Calculated properties

crystal & symmetry & system & observed & method & remark & result \\
\hline
LaAl$_x$Lu$_{1-x}$O$_3$ (x = 0.25)–KTa$_x$Nb$_{1-x}$O$_3$ (x = 0.5) heterointerface (substrate: BaTiO$_3$(001)) & - & - & - & a dielectric-dependent hybrid + spin-orbit coupling & - & hole barrier from LaAl$_{0.25}$Lu$_{0.75}$O$_3$ into KTa$_{0.5}$Nb$_{0.5}$O$_3$ 0.467 eV; theoretical bandgap of LaAl$_{0.25}$Lu$_{0.75}$O$_3$ 6.355 eV; theoretical bandgap of KTa$_{0.5}$Nb$_{0.5}$O$_3$ 3.287 eV \\
rock salt sodium chloride & Fm-3m & - & bulk modulus 24 GPa (NaCl structure, 298 K, adiabatic) & PBEsol, Reuss's bound at 300 K, on the crystal relaxed again in that & - & K$_0$ 22 GPa \\
monoclinic Ir$_2$Mg$_3$Y$_4$ & P2/m & - & - & DFT (r2SCAN) & - & colour parameter L* 80; a* -1; CIELAB yellow-blue coordinate b* 4; C* value in CIELAB color space 4 \\
HoVO4 & I41/amd & - & band gap 3.79 eV (optical absorption) & GW (G0W0 from r2SCAN) & 4f levels left out & theoretical smallest direct gap 5.20 eV; Z factor at the valence band edge 0.75; quasiparticle renormalization factor Z at the CBM 0.76 \\
I4/mcm CuAl2(101) on P63mc AlN(10-10) & - & - & - & r2SCAN+rVV10 with HSE06 band edges & this method failed a lab check: a barrier's change between two metals on one substrate & φ$_{Bn}$ 2.59 eV; φ$_{Bp}$ 3.05 eV \\
Cs4Ta2S11 & Pca21 & (001) surface & - & r2SCAN+rVV10 & - & specific surface energy 0.25 J/m^2 \\
tetragonal Cu$_2$V$_3$ & I4/mmm & - & - & DFT (r2SCAN) & - & largest sphere-integrated spin magnetisation 1.24 Bohr magnetons \\
orthorhombic MnAgNa$_2$F$_8$ & Cmmm & - & - & r2SCAN+U & - & AFM–PM transition temperature T$_N$ 35 K; mean-field ordering temperature 151 K; Weiss constant θ -91 K; magnon bandwidth W 75 meV; maximum magnon velocity 7.7 km s⁻¹ \\
tetragonal Al$_2$RhMn & P4/mmm & - & - & r2SCAN + spin-orbit coupling & - & spin contribution to the magnetization 0.56 T \\
orthorhombic Cd$_3$K$_2$Te$_4$ & Pnma & - & - & r2SCAN+rVV10 & - & conduction-band effective mass along c 0.18 m_0; effective electron mass in the a direction 0.19 m_0; electron effective mass m$_e$* along the b direction 0.22 m_0 \\
hexagonal Zr$_3$Hf$_2$Sc & P-62m & - & - & DFT (r2SCAN) & - & shear modulus 51.7 GPa; Young modulus 131 GPa; Poisson ratio (ν) 0.26; mass density 8.07 g/cm3; modulus of hydrostatic compression 92.5 GPa; elastic anisotropy index Aᵁ 0.03 \\
MgZrN2 & R-3m & interstitial H, in the growth that favours it most & - & r2SCAN with HSE06 band edges & - & E$_{form}$ at the VBM (q = +1) -0.41 eV; E$_{form}$ at the VBM (q = 0) 1.63 eV \\
cubic GaAuZr & F-43m & uniaxially strained by +1.5% along [001] & - & PBEsol on HSE06 bands + spin-orbit coupling & - & orientation-averaged electron mobility at 300 K 397.0 cm² V⁻¹ s⁻¹; electron mobility parallel to the applied stress at 300 K 440.2 cm² V⁻¹ s⁻¹; average μ$_e$ perpendicular to the stress direction at T = 300 K 375.4 cm² V⁻¹ s⁻¹; hole mobility at 300 K averaged over x, y and z 86.95 cm² V⁻¹ s⁻¹; average μ$_h$ normal to the stress axis at 300 K 94.05 cm² V⁻¹ s⁻¹ \\
YRhAu2 & I-4m2 & - & - & DFT (r2SCAN) & - & V/N 18.3 A^3/atom \\
Bi$_6$Sb$_2$Te$_9$ & R-3m & random-alloy phase & - & r2SCAN+rVV10 & - & mixing energy 0.8 meV/atom; interaction parameter Ω 0.009 eV per shared site; mass density 7.51 g/cm3; volume in excess of the Vegard's law prediction 0.1 % \\
trigonal HfSe$_2$ (0001) on a monoclinic PbTi$_3$O$_7$ (001) substrate & - & - & - & r2SCAN+rVV10 with HSE06 band edges & - & hole barrier from HfSe$_2$ into PbTi$_3$O$_7$ 0.44 eV; electron barrier from PbTi$_3$O$_7$ into HfSe$_2$ -1.85 eV \\
Ga (010)–ZrS$_2$ monolayer interface & - & - & - & r2SCAN+rVV10 with HSE06 band edges & this method failed a lab check: a barrier's change between two contacts, against spectra & φ$_{Bn}$ 0.375 eV; φ$_{Bp}$ 1.61 eV \\
monoclinic Ag$_2$RhSr$_4$ & C2/m & - & - & DFT (r2SCAN) & - & ε$_1$ at 633 nm -6.2; imaginary dielectric function ε$_2$(633 nm) 10 \\
Nb3Mo5 & Amm2 & - & - & DFT-PBEsol & - & K$_0$ 243 GPa \\
SrSn$_x$Ti$_{1-x}$O$_3$ (x = 0.75)–PbHf$_x$Ti$_{1-x}$O$_3$ (x = 0.5) heterointerface (substrate: SrSn$_{0.75}$Ti$_{0.25}$O$_3$(001)) & - & - & - & a dielectric-dependent hybrid + spin-orbit coupling & this method failed a lab check: barrier for electrons & electron barrier from SrSn$_{0.75}$Ti$_{0.25}$O$_3$ into PbHf$_{0.5}$Ti$_{0.5}$O$_3$ -0.684 eV \\
O1 S1 Sb2 Se1 & C2/m, no. 12 & electrons & - & HSE06 + spin-orbit coupling & - & maximum S²σ/τ at 300 K 10 ×10¹⁰ W/(m K² s); maximum S²σ/τ at 600 K 23 ×10¹⁰ W/(m K² s); maximum S²σ/τ at 900 K 35 ×10¹⁰ W/(m K² s) \\
hexagonal SnZnBa & P6$_3$/mmc & - & - & DFT (r2SCAN) & - & V/N 31.7 A^3/atom \\
triclinic ordered GeSe$_{0.25}$S$_{0.75}$ & P-1 & S 2p3/2 core-level photoemission & - & hybrid DFT (HSE06) & - & E$_B$ referred to the valence-band maximum (VBM) 161.09 eV \\
tetragonal GaSr$_2$Ba & P4/mmm & - & - & DFT (r2SCAN) & - & total magnetic moment per atom 0.00 μ_B/atom \\